Calculated properties

Crystal, Space group, Case, Theory, Remark, Result, measured
TiGe3C4, R3m, on the lattice of TiSi3C4, HSEsol, -, calculated direct band gap 2.495 eV, -
ordered KLi₂P₀.₅Sb₀.₅, Pmm2, -, HISS, -, calculated direct band gap 1.588 eV; harmonic average of the effective mass of holes over crystal directions 0.417 m₀; isotropic shear modulus μ (Hill approximation) 12.88 GPa; Hill-averaged Young's modulus 32.01 GPa; Poisson's ratio (Hill) 0.242; polycrystalline longitudinal elastic wave velocity vl 4.165 km/s, -
Ca2AgO6I, R3, "+4.5% uniaxial strain along [1-100], other dimensions held", evGW0@r2SCAN, -, calculated direct band gap 3.864 eV, -
CdI2-type nickel dioxide, -, -, LDA+U, -, calculated direct band gap 1.372 eV, -
magnesium orthovanadate, Cmce, -, hybrid DFT (HSE06), -, calculated direct band gap 4.975 eV, "optical gap = 3.85 eV (fundamental absorption boundary, optical absorption)"
magnesite (MgCO3), R-3c, -4.5% uniaxial strain along [1-100], ωB97X, -, calculated direct band gap 12.98 eV, -
HfTe5, Cm, "sheet, 1 layer", HSE06+D3, -, calculated direct band gap 1.081 eV, "bulk HfTe5 (Cmcm): band gap = 0.03 eV (single crystal, Arrhenius fit of resistivity)"
ordered Zn₂PbSe₂Te₀.₅S₀.₅, Cm, lattice fixed to that of Zn₄Hg₂Se₄TeS, DFT (LDA), doubtful: the gap is so narrow that the bands may be crossed or inverted, calculated direct band gap 0.558 eV, -
CsNaZnS₂, C2/c, +3% axial strain along [100] at fixed cross-section, hybrid DFT (HSE06), -, calculated direct band gap 3.450 eV; harmonic average of the effective mass of holes over crystal directions 0.912 m₀; E_strain 2.368 meV per atom; uniaxial stress (tension positive) 1.056 GPa, -
RbMgP, P4/nmm, -, DFT (r2SCAN), -, calculated direct band gap 2.152 eV, -
LiZnCl3, Cmc21, -, DFT (LDA), -, calculated direct band gap 4.055 eV, -
C4O2Se4, P21/c, at 1.5 GPa, r2SCAN+D3(BJ), -, calculated direct band gap 2.604 eV, -
chalcopyrite copper indium telluride, -, -3% uniaxial deformation along [100], hybrid DFT (HSE06), -, calculated direct band gap 0.955 eV; E_strain 3.068 meV per atom; uniaxial stress (tension positive) -1.042 GPa, unstrained CuInTe2 (I-42d): band gap = 1.06 eV
Cd₃Zn₃Se₅Te, P3m1, under biaxial strain of +1.6% in the (0001) plane, M05-2X, -, calculated direct band gap 3.788 eV, -
SrMgO4, C2, -, DFT (LDA), -, calculated direct band gap 3.207 eV, -
ordered MgS₀.₅Se₀.₅, R3̄m, under biaxial strain of -2% in the (0001) plane, MN12-SX, -, calculated direct band gap 4.193 eV, -
rutile SnO2, P42/mnm, +4.5% shear strain between [100] and [001], hybrid DFT (HSE06), -, calculated direct band gap 2.776 eV, unstrained SnO2 (P42/mnm): band gap = 3.5 eV (approximate)
LiSeAsS, Cm, +0.5% biaxial strain in the (100) plane, MN12-SX, -, calculated direct band gap 1.066 eV; median optical excitation energy 1.728 eV, -
Cs₂CaCl₄, I4/mmm, -, HLE16, -, calculated direct band gap 6.189 eV, -
Sc₆WO₁₂, R3̄, -1% uniaxial deformation along [11̄00], DFT-PBEsol, -, calculated direct band gap 3.299 eV, -
Rb₂SnBrI₃, Immm, lattice fixed to that of Cs₂SnBrI₃, hybrid DFT (HSE06), -, calculated direct band gap 1.395 eV, -
Ti2ZrNi4Sb4, I-42m, -, hybrid DFT (HSE06), -, calculated direct band gap 1.377 eV, -
triclinic tetrathiafulvalene (C₆H₄S₄), -, under 0.5 GPa pressure, HSE12, -, calculated direct band gap 2.929 eV; harmonic average of the effective mass of holes over crystal directions 2.130 m₀, -
LaAgSeTe, R3̄m, -, PBEsol+SOC, -, calculated direct band gap 1.042 eV, -